DFT results

Calculations on BaRuZn2Ga in P4/mmm with r²SCAN yield an interband imaginary permittivity ε″ at 3 eV of 8.0 and an interband imaginary permittivity ε″ at 5 eV of 7.7.
With r2SCAN+rVV10, we obtain for Pt(111) [Fm-3m] on top of Sb2Te(0001) [P-3m1] an interface separation energy of 2.18 J m-2, a minimum atom–atom distance between film and substrate of 2.51 angstrom and a contact potential difference of 1.45 eV.
With r2SCAN with spin–orbit coupling, we obtain for electrons in the conduction band of MgCaSrSbP in Cmc21, no. 36 a S (900 K, doping 1e+18 cm⁻³) of -562 μV/K, a S (900 K, doping 1e+19 cm⁻³) of -369 μV/K, a S (900 K, doping 1e+20 cm⁻³) of -190 μV/K and a S (900 K, doping 1e+21 cm⁻³) of -84 μV/K.
With r²SCAN, we obtain for AlZnAuAg in F-43m, no. 216 an absorption cross section per particle volume (C_abs/V) for a small sphere immersed in water, 400 to 700 nm of 12 μm²/μm³ and an absorption cross section per particle volume (C_abs/V) for a small sphere immersed in water, 700 to 1350 nm of 4.8 μm²/μm³.
Calculations on PdCo2Zr8 in C2/m, no. 12 with r²SCAN yield a magnetization M of 0.0 μB/atom.
With r²SCAN, we obtain for KNaCmNbO5 in P4/nmm, no. 129 a mh (∥ ab) of 2.0 m₀.
With r²SCAN, we obtain for N-niobium(V) oxide in C2/m, no. 12 (biaxially strained by +1% in the (001) plane) an E(ε) − E(0) of 3.578 meV atom⁻¹ and an average in-plane stress (tensile positive) of 3.972 GPa.
With r²SCAN, we obtain for RbCa2Ta3O10 in P4/mmm a formation enthalpy of -3.1 eV per atom.
With r2SCAN+rVV10, we obtain for gallium oxychloride in Pmmn, no. 59 a hole eff. mass (b direction) of 1.2 m₀, a hole effective mass along the a axis of 1.6 m₀ and a mh* along c of 7.0 m₀.
With HSE06 with spin–orbit coupling, we obtain for the In0.625Ga0.375P/In0.1875Ga0.8125P heterojunction (substrate: GaAs(110)) a CBM of In0.1875Ga0.8125P relative to In0.625Ga0.375P of 0.166 eV, a VBM of In0.625Ga0.375P relative to In0.1875Ga0.8125P of -0.015 eV, a theoretical band gap of In0.625Ga0.375P of 1.761 eV and a theoretical band gap of In0.1875Ga0.8125P of 1.911 eV.
With PBEsol, we obtain for AuNiTi2 in P4mm, no. 99 (biaxially strained by +1.2% in the (100) plane) an electronic DOS in a window of about ±0.2 eV centered on the Fermi energy of 0.759 states/eV per atom, a Fermi-surface average of vF of 2.891 10⁵ m/s, an E(ε) − E(0) of 2.335 meV atom⁻¹ and an average in-plane stress (tensile positive) of 2.097 GPa.
With PBEsol, we obtain for neutral Zr on the Ir site in GaIrZr4 in I422, no. 97 (24-atom simulation cell) an electronic DOS in a window of about ±0.4 eV centered on the Fermi energy of 1.051 states/eV per atom.
Calculations on the gallium 2p core state in ordered In0.875Ga0.125P in F-43m, no. 216 (reference: gallium, in space group 64) with r²SCAN yield a binding energy EB (E_VBM = 0) of 1116.64 eV, a core-level binding energy shift of 0.24 eV, an initial-state core-level shift of -0.47 eV and a final-state relaxation component of ΔBE of 0.70 eV.
Calculations on AgMnLaSi2 in I-4m2, no. 119 with r²SCAN yield a La-5d N(EF) per eV per La atom of 0.53, a La-4f N(EF) per eV per La atom of 0.083, a Mn-3d N(EF) per eV per Mn atom of 0.58, an Ag-4d N(EF) per eV per Ag atom of 0.078 and a Si-3p N(EF) per eV per Si atom of 0.22.
Calculations on wurtzite CdTe in P63mc (at 8 GPa) with PBEsol (remark: without LO-TO splitting) yield a maximum zone-center phonon frequency (no LO-TO splitting) of 185 cm-1. In experiments on CdTe (F-43m) at ambient pressure, the highest zone-centre phonon is 141 cm⁻¹ (Raman scattering).
With mBEEF, we obtain for Mo2CrMn3 in R-3m an electronic DOS in a window of about ±0.4 eV centered on the Fermi energy of 1.200 states/eV per atom.
Calculations on Au6Pd6Y in Immm, no. 71 with r²SCAN yield a density of states at the Fermi level of 0.44 per eV per atom.
With r²SCAN, we obtain for AlPtDy in Pnma, no. 62 a density of states at the Fermi level of 0.44 per eV per atom.
With HSE06, we obtain for interstitial Cu in rutile SnO2 in P42/mnm an E(+2/+1) - E_VBM of 2.26 eV, an E_CBM - E(+2/+1) of 0.58 eV and an E_CBM - E(+1/0) of 0.03 eV.
Calculations on a random solid solution of Ru0.5Rh0.5Al in Pm-3m, no. 221 with r²SCAN yield a mean nearest-neighbour Ru–Al distance of 2.57 angstrom and a mean nearest-neighbour Rh–Al distance of 2.59 angstrom.
With r2SCAN+rVV10, we obtain for recoil-free γ-ray resonance absorption by osmium-189 in Os2MnO8 in P-1, no. 2 an Os Mössbauer isomer shift with respect to the ¹⁸⁹Ir source of -1.86 mm/s.
With r²SCAN, we obtain for Ga3CoY2 in Cm, no. 8 an elastic constant C46 of 3.9 GPa.
Calculations on CdAg2GeS2Se2 in Fmm2, no. 42 with r²SCAN yield a ρ of 5.242 g/cm^3, an average nearest-neighbor distance of 2.392 angstrom, a unit-cell parameter a of 8.023 angstrom, a cell parameter along the b axis of 8.248 angstrom, a c of 11.93 angstrom and a mean bond length between the Ge site and its 4 nearest neighbours of 2.311 angstrom.
With r2SCAN+rVV10, we obtain for cadmium dolomite (MgCdC2O6) a formation enthalpy of -1.9 eV per atom.
Calculations on NaAsTeO6 in P-31c with r²SCAN yield a r2SCAN phonon thermal conductivity in the a direction at 300 K from Boltzmann transport theory of 18.90 W m⁻¹ K⁻¹, a r2SCAN lattice thermal conductivity κL in the b direction at 300 K from the phonon Boltzmann equation of 18.90 W m⁻¹ K⁻¹, a c-axis lattice thermal conductivity at 300 K from the Boltzmann transport equation with r2SCAN of 1.52 W m⁻¹ K⁻¹, a Λ at κ_cum/κL = 0.5 (r2SCAN phonon BTE, 300 K) of 56.6 nm, a directionally averaged lattice thermal conductivity κl at 300 K for a monoisotopic composition (Peierls–Boltzmann equation, r2SCAN) of 13.30 W m⁻¹ K⁻¹ and a 4ph scattering rate Γ_4ph normalised by the total rate for heat-carrying modes at 300 K (BTE with r2SCAN force constants) of 11.1 %.
With HSE06, we obtain for BiSb3S6 in P21/m, no. 11 a theoretical lowest direct bandgap of 1.50 eV, a theoretical E_gap with SO coupling of 1.24 eV and a theoretical lowest direct bandgap including spin-orbit interaction of 1.35 eV.
Calculations on CoPtO2 delafossite ([0001], [11-20] shear strain component = +1.5%) with GAM yield an electronic DOS in a window of about ±0.2 eV centered on the Fermi energy of 0.272 states/eV per atom, a Fermi-surface average of vF of 3.912 10⁵ m/s, an E(ε) − E(0) of 0.532 meV atom⁻¹ and a stress in shear of 1.094 GPa.
With r2SCAN+rVV10 with HSE06 band edges, we obtain for monolayer SnSe2 stacked on monolayer PtTeS (remark: this method failed a lab check: barrier for holes) a VBM of PtTeS relative to SnSe2 of 0.116 eV.
Calculations on electrons in HfP2S6 in Fdd2 with r2SCAN with spin–orbit coupling yield a S (900 K, doping 1e+18 cm⁻³) of -740 μV/K, a S (900 K, doping 1e+19 cm⁻³) of -542 μV/K, a S (900 K, doping 1e+20 cm⁻³) of -344 μV/K and a S (900 K, doping 1e+21 cm⁻³) of -145 μV/K.
Calculations on CsK2BiCl6 in C2/c with r2SCAN with spin–orbit coupling yield a spin splitting of the valence band of 0.00 meV, a coefficient α of the SOC-induced valence-band spin splitting of 0.00 eV Å, a SOC-induced conduction-band spin splitting of 0.00 meV and a spin-splitting coefficient αCB of 0.00 eV Å.
With HSE06, we obtain for CoCa2C in I-42d, no. 122 a theoretical lowest direct bandgap of 0.47 eV.
Calculations on NiC4O4·6H2O in P21/c, no. 14 with HSE06 yield a maximum absolute site-projected moment within Ni spheres of 1.74 Bohr magnetons.